compound, source, unit cell volume [Å³]
"CH4O4N8 (Pc, Z = 2, 200 K, diffraction)", measured, 344
"Nb5Si3 (β, tetragonal, I4/mcm, Z = 4)", measured, 508
"Na2Ca3Ta2O9 (R32, hexagonal axes, 48 atoms per cell, 293 K, diffraction)", measured, 661
"Na5Ca2AlP4O16 (Cc, Z = 4, diffraction)", measured, 1420
"C10H5F4MnO2 (P-1, Z = 2, 293 K, diffraction)", measured, 528
"Ga3Pt2 (P-3m1, 5 atoms per cell, diffraction)", measured, 80
"H4C3N2O (P212121, Z = 4, 173 K, diffraction)", measured, 394
"EuCl3O12 (P63/m, 32 atoms per cell, diffraction)", measured, 426